Computed values

According to r²SCAN, Zr4Ga3Si5 (Cm, #8) has an atomic volume of 17.3 A^3/atom. According to HSE06+D3(BJ), Bi3SbSe2Te4 (R3m, #160) (-1.5% uniaxial strain parallel to [1-100]) has an atomic volume of 29.9 A^3/atom. According to r2SCAN+rVV10, YGeTe3 (R-3, #148) has an atomic volume of 33.6 A^3/atom. At the r2SCAN+U level, LiCoFeO4 (Imma, #74) shows an atomic volume of 9.2 A^3/atom. At the PET-OMAD-S (machine-learned potential) level, TiRuRhAl (F-43m, #216) shows an atomic volume of 13.6 A^3/atom. According to r²SCAN, a disordered solid solution of Y0.5Sc1.5Si2O7 (C2/m, #12) has an atomic volume of 11.8 A^3/atom. At the r²SCAN level, K3AuGe4 (Pmmn, #59) shows an atomic volume of 30.3 A^3/atom. Experiment gives it a volume of 30.13 Å³/atom (diffraction). According to r²SCAN, In3VO6 (R-3) has an atomic volume of 12.4 A^3/atom. At the r²SCAN level, SrCuGe3 (I4mm) shows an atomic volume of 19.9 A^3/atom. According to HSE, Ni (R-3m, #166) has an atomic volume of 11.3 A^3/atom. In experiments on Ni (Fm-3m), the volume is 10.94 Å³/atom (diffraction). According to PBE+D3, Os2Si3 (Pbcn, #60) has an atomic volume of 13.9 A^3/atom. Experimentally, Os2Si3 (Pbcn) has a volume of 13.74 Å³/atom (diffraction). According to r2SCAN+rVV10, RuICl2 (Cmcm) has an atomic volume of 26.1 A^3/atom. According to TPSS, CaLaAg2 (Fm-3m, #225) has an atomic volume of 26.2 A^3/atom. According to r²SCAN, brüggenite (Ca(IO3)2·H2O) has an atomic volume of 13.3 A^3/atom. As measured, it has a volume of 13.27 Å³/atom (diffraction). According to vdW-DF-cx, SiSeS (P2_1/c, #14) has an atomic volume of 24.6 A^3/atom. At the r²SCAN level, MgAg2SiSe4 (I-4, #82) shows an atomic volume of 25.1 A^3/atom.